DFT results

r2SCAN+U run on cubic dirubidium hexafluoromanganate finished: main component Vzz of the EFG tensor at Rb = 0.00 ×10²¹ V/m², main component Vzz of the EFG tensor at Mn = 0.00 ×10²¹ V/m², main component Vzz of the EFG tensor at F = 12.7 ×10²¹ V/m², asymmetry parameter of the electric field gradient at F = 0.00
rVV10 run on TiMo2S6 in Cm finished: cell volume per atom = 19 A^3/atom
HSE06 hybrid DFT run on Cs6H4IBr in C2/m finished: theoretical band gap = 3.7 eV
r2SCAN meta-GGA run on Ca5Ir3O12 in P-62m finished: mean vibrational wavenumber of the Ca sublattice = 222 cm-1, mean vibrational wavenumber of the Ir sublattice = 187 cm-1, mean vibrational wavenumber of the O sublattice = 440 cm-1
DFT (PBEsol) run on NiAg2Al4 in I4mm, (1 0 0)-oriented surface, 7.1 Å film (remark: doubtful: the cells may differ in a second way, such as a distortion that only some of them made, so their differences needn't come from the stated change) finished: work function = 4.3 eV
r2SCAN+rVV10 run on Cs2Dy2NpS6 in C2/m finished: total moment (4f moments not included) = 0.00 μB per formula unit
r2SCAN meta-GGA run on SnGe12Si3 in Pm, In substituting for Ge (site 12 of 12), 1 in 24 finished: theoretical ε(lowest unoccupied) − ε(highest occupied) = 0.000 eV
r2SCAN meta-GGA run on Rb2IF5 in P-1 finished: E_above_hull = 67 meV atom⁻¹, cohesive energy of the solid = 3.11 eV atom⁻¹, crystal density = 3.69 g/cc, formation energy with SOC = -2.220 eV atom⁻¹
revPBE run on B3 beryllium telluride finished: theoretical band gap = 2.1 eV; vs expt.: band gap = 2.8 eV
r2SCAN+U run on Al4Cr2O9 in P-3c1, (0001)-oriented surface, top layer Cr, then 3 O, from the bulk band edges finished: surface ionization potential = 4.9 eV
r2SCAN+U run on ZnInVF6 in C2 (remark: without LO-TO splitting) finished: highest phonon wavenumber at q = 0 (without LO–TO splitting) = 502 cm-1
HSE06 + spin-orbit coupling run on 2H-copper(I) gallium oxide, p-type conduction finished: Seebeck coefficient at 900 K and a carrier concentration of 1e+18 cm⁻³ = 888 uV/K, Seebeck coefficient at 900 K and a carrier concentration of 1e+19 cm⁻³ = 690 uV/K, Seebeck coefficient at 900 K and a carrier concentration of 1e+20 cm⁻³ = 491 uV/K, Seebeck coefficient at 900 K and a carrier concentration of 1e+21 cm⁻³ = 290 uV/K
DFT (PBEsol) run on RbCo3O6 in C2/m, -2% biaxial strain in the (010) plane finished: cell volume per atom = 13 A^3/atom
DFT-LDA run on L10 NiPt finished: magnetic moment = 0.4 μ_B/atom; vs expt.: Ni0.5Pt0.5 (alloy, Fm-3m): saturation moment per atom = 0.22 μB (average moment per atom)
r2SCAN meta-GGA run on Y3C2 in R-3c finished: real part ε1 of the complex permittivity for 633 nm light = 6.0, imaginary part of the dielectric function at 633 nm = 11
HSE06 hybrid DFT run on PtNi3Al4 in Cmmm finished: lowest q = 0 optical phonon frequency ν_opt (minus sign if imaginary) = 84.99 cm-1